Computed values

Within DFT-r2SCAN, La2Ag2Si3 in #63 is found to have an average volume per atom of 21.4 Å^3/atom.
Within r2SCAN+rVV10, CsZn4As3 in P4/mmm is found to have an average volume per atom of 22.7 Å^3/atom. Measurements on it find a volume of 23.08 Å³/atom (200 K, diffraction).
FeGa4Al in #140 was studied in DFT-r2SCAN, where its average volume per atom equals 15.8 Å^3/atom.
C6H13NO4 in #13 was studied in r2SCAN+rVV10, where its average volume per atom equals 8.7 Å^3/atom. As measured, it has a volume of 9.75 Å³/atom (298 K, diffraction).